r²SCAN predicts that BaSc2S4 (No. 62) has a phonon free energy Fph(50 K) of 37 meV/atom, a phonon free energy Fph(100 K) of 35 meV/atom, a phonon free energy Fph(200 K) of 20 meV/atom, a phonon free energy Fph(298 K) of -6 meV/atom, a phonon free energy Fph(600 K) of -125 meV/atom and a phonon free energy Fph(1000 K) of -343 meV/atom.
optB86b-vdW gives NaLiNi2O4 (P-1) (remark: doubtful: it includes the strain energy of another functional's geometry) an E_f of -1.38 eV atom⁻¹.
r2SCAN, for the best-conducting or the mean polarisation gives NiZnGa2 (No. 136) (remark: above a zero of ε1 at 0.54 eV that is too damped to count) a ħω_p of the lowest plasmon (most conductive polarisation or polarisation average) of 14.10 eV.
HSE06 predicts that ZnTe (No. 59) (remark: doubtful: it includes the strain energy of another functional's geometry) has an E_f of -0.52 eV atom⁻¹. Measurements on ZnTe (zincblende (B3), F-43m) find a formation enthalpy of -120 kJ/mol (298 K).
r²SCAN predicts that the (10-11) surface of LuBi3O6 (P31c) has a surface formation energy of 0.20 J/m^2.
HSE06+SOC predicts that a ZnSSe (Se content 56.25%)/AlGaAs (Al content 25%) heterostructure, (110) orientation, at the in-plane lattice constant of GaAs has a valence band offset ΔEv (positive if lower in Al0.25Ga0.75As) of -0.989 eV, a calculated band gap Eg of ZnS0.4375Se0.5625 of 2.427 eV and a calculated band gap Eg of Al0.25Ga0.75As of 1.624 eV.
HSE12s+SOC predicts that the Nb2VW(110) surface (No. 225) (4.5 Å thick layer) has a calculated energy gap of 0.00 eV.
mBEEF gives LaLuNb2O8 (No. 8) ((001) biaxial strain, ε = -2%) a calculated energy gap of 3.47 eV.
r2SCAN+rVV10 predicts that AlPO4 (No. 82) has a volume of 14.8 Å3/atom. As measured, it has a volume of 12.94 Å³/atom (diffraction).
r²SCAN predicts that SrCu2GaSe4 (No. 121) has a C_abs/V of a small sphere in water (400–700 nm) of 5.7 μm²/μm³ and a C_abs/V of a small sphere in water (700–1350 nm) of 4.8 μm²/μm³.
LAK predicts that ordered Hf0.75Ti0.25C (No. 47) (remark: doubtful: it includes the strain energy of another functional's geometry) has an E_f of -1.01 eV atom⁻¹.
r²SCAN predicts that ThIrSi3 (No. 107) has a nearest-neighbour Ir–Si distance of 2.38 Å and a nearest-neighbour Th–Si distance of 3.12 Å.
HSE06 predicts that CoGa2Se4 (No. 164) has a calculated energy gap of 0.00 eV.
r²SCAN predicts that Y5ZnGa2 (No. 140) (remark: metallic, and in good metals electrons carry most of the heat) has a K/G of 1.73, a longitudinal wave velocity of 4.48 km s⁻¹, a shear sound velocity of 2.56 km s⁻¹, a Debye velocity of 2.84 km s⁻¹, a ΘD of 285 K and an amorphous limit of the lattice thermal conductivity of 0.61 W m⁻¹ K⁻¹.
r2SCAN and r2SCAN+rVV10 predicts that 2H epsilon-GaSe (remark: signs depend on the cell's orientation) has a Pockels coefficient r22 of 2.17 pm/V.
r²SCAN gives Pt3AgZn6 (No. 11) a volume of 14.4 Å3/atom.
r²SCAN gives Sc3Ge2 (No. 148) an ε′(633 nm) of 3.1 and an imaginary permittivity ε″ at 633 nm of 18.
GGA-PBEsol gives ordered Ga0.5Al0.5N (No. 123) (remark: without LO-TO splitting) a top zone-centre optical mode of 642 cm^-1.
r2SCAN+rVV10 predicts that La4P3 (No. 220) has an interband ε2 at 0.5 eV of 44, an interband ε2 at 0.75 eV of 18, an interband ε2 at 1 eV of 19, an interband ε2 at 1.25 eV of 18, an interband ε2 at 1.5 eV of 16 and an interband ε2 at 2 eV of 8.2.
r²SCAN predicts that the RbSm(CO3)2(11-1) surface (No. 15) (outermost layer SmCO3, subsurface O) has a shift of the outer Sm atoms toward the vacuum, relative to the slab midplane of -0.17 Å and a shift of the outer C atoms toward the vacuum, relative to the slab midplane of 0.25 Å.
r²SCAN gives Mg4V2O9 (No. 165) (temperature: 600 K) a frequency at which the normalised accumulated lattice thermal conductivity for 100 nm crystallites reaches 50% of 98 cm^-1 and a frequency at which the normalised accumulated lattice thermal conductivity for 100 nm crystallites reaches 90% of 285 cm^-1.
r²SCAN predicts that CaMg3Zn8 (P3m1) has an unscreened Drude plasma frequency ħω_p of 4.79 eV, a lowest unscreened intraband plasma energy over electric-field directions of 4.55 eV, a lowest plasmon frequency of 11.98 eV, a −Re(ε)/Im(ε) at a wavelength of 633 nm of 0.72, a percentage of solar radiation absorbed by an opaque slab of 25 % and a visible light transmission (VLT) through a 10 nm film of 14 %.
HSE06 predicts that LiHfRhSn (No. 216) has a calculated minimum vertical gap between the valence and conduction bands of 2.30 eV, a calculated SOC-corrected band gap of 1.69 eV and a calculated smallest direct gap including spin–orbit coupling (SOC) of 2.23 eV.
GGA-PBEsol gives In5N2PAs2 (No. 160) a volume of 22.1 Å3/atom.